Simulation summary

Formula; Space group; Case; Functional; Atomic volume [Å^3/atom]; experimental value
tetragonal scheelite BVO; -; -1% biaxial strain in the (001) plane; r2SCAN+D3(BJ)-ATM; 12.5; unstrained BiVO4 (Pbcn): volume 13.46 Å³/atom (diffraction)
CaYO4; Cm; -; r²SCAN; 13.9; -
Cd2BaRb2Se2S2; Cm; -; PET-MAD-S 1.6 (machine-learned potential); 32.7; -
Co5Ni6Al; Pmmm; -; r²SCAN; 10.8; -
C20H14N2O8; P-1; -; r2SCAN+rVV10; 9.3; volume 9.84 Å³/atom (296 K, diffraction)
InCoSr3O6; R-3c; -; r2SCAN+U; 13.3; -
hafnium(IV) nitride; Pnma; -; r²SCAN; 11.7; Hf3N4 (I-43d): volume 10.75 Å³/atom (diffraction)
InBr2Cl; P1; -; rVV10; 30.0; -
CuPtZrSc; F-43m; -; r²SCAN; 17.7; -
Nb3Te2; I4/mmm; -; rev-vdW-DF2; 22.4; -
SrSb4O6Br2; I4/mmm; +1.5% biaxial strain in the (001) plane; vdW-DF3-opt1; 17.9; -
cobalt digermanide; Fm-3m; -; r²SCAN; 14.6; -
Mg2GeSiP4; I-4; -; GGA-PBEsol; 21.3; -
RuV; Imma; -; r²SCAN; 13.4; RuV (Pm-3m): volume 13.50 Å³/atom (diffraction)
Zn2Ni4Sc3; C2/m; -; HISS+SOC; 14.8; -
Ca2LaS3; P-3m1; -; r2SCAN+SOC; 23.9; -